## Mg5Pd (space group P-62m)
DFT (r2SCAN) results
crystallographic density D$_x$: 3.25 g/cm³
decomposition energy (negative if stable): 61 meV/atom
energy of cohesion: 2.34 eV/atom
D(E$_F$): 0.36 per eV per atom

## trigonal cesium manganese plutonium fluoride (CsMnPuF$_6$) (space group P312, no. 149)
r²SCAN+U results
energy offset ΔE to the next same-spin valence band: 0.12 eV
energy offset to the valence-band maximum of the other spin channel: 2.00 eV

## hexagonal intermetallic Sr$_4$Al$_5$ (space group P6$_3$/mmc, no. 194)
DFT (r2SCAN) results
λ at the reflectance dip: 420 nm
R at the reflectance dip: 47 %

## trigonal lithium calcium platinum silicide (LiCaPt$_2$Si$_2$) (space group P$\bar{3}$m1, no. 164)
DFT (r2SCAN) results
platinum 5d occupation number per atom: 9.1
barycentre of the filled part of the Pt 5d band referenced to the Fermi energy: -4.07 eV
silicon 3p occupation number per atom: 3.1
barycentre of the filled part of the Si 3p band referenced to the Fermi energy: -3.70 eV

## cubic Rb$_6$SbO$_5$Cl (space group F$\bar{4}$3m, no. 216)
r²SCAN+rVV10 shifted to the HSE06 gap results
static refractive index n(0): 1.62
optical dielectric constant: 2.61
refractive index at a wavelength of 589 nm: 1.67
absorption threshold for vertical transitions at α = 1 μm⁻¹: 2.52 eV
theoretical E$_{onset}$ − E$_g$: 0.08 eV
absorption threshold for vertical transitions at α = 10 μm⁻¹: 4.28 eV

## Na2Ni(SeO4)2·2H2O (space group P-1)
r²SCAN+U shifted to the HSE06 gap results
static refractive index n(0): 1.68
optical dielectric constant: 2.82
refractive index at a wavelength of 589 nm: 1.70
long-wavelength birefringence: 0.022
birefringence Δn at 589 nm: 0.021
Abbe number: 51

## BaCa2As2 (space group P-3m1)
r²SCAN+rVV10 and r²SCAN results
electron–LO-phonon coupling constant α$_e$: 1.58
polaron binding energy for electrons: 36 meV
electron polaron effective mass: 0.79 mₑ
Fröhlich α (holes): 2.36
E$_{bind}$ of the hole polaron: 54 meV

## orthorhombic strontium nickel plutonium sulfide (SrNiPuS$_3$) (space group Cmcm, no. 63)
DFT (r2SCAN) results
minimum Ni–S interatomic distance: 2.28 Å
minimum Pu–S interatomic distance: 2.71 Å
minimum Sr–S interatomic distance: 2.98 Å

## tetragonal carbon dioxide (CO$_2$) (space group P4$_2$/mnm, no. 136), pressure: 1 GPa
r²SCAN+rVV10 results
atomic volume: 12.3 Å^3/atom
measured: CO2 (Pa-3) at ambient pressure: volume = 14.82 Å³/atom (150 K, diffraction)

## tetragonal SnCd$_2$SiAs$_4$ (space group I$\bar{4}$, no. 82)
strained cells' levels (r²SCAN, without spin-orbit coupling) results
DP constant for holes: 1.1 eV

## monoclinic PdFeTeO$_6$ (space group C2, no. 5)
r²SCAN+U results
ΔE$_f$: -1.08 eV/atom

## hexagonal manganese cobalt silicide (Mn$_2$Co$_3$Si) (space group P6$_3$/mmc, no. 194)
optB86b-vdW results
DOS near E$_F$ (about ±0.4 eV): 1.150 states/eV per atom
spin polarization ratio near the Fermi energy: -40.17 %
max. atomic spin moment m$_s$: 3.272 μB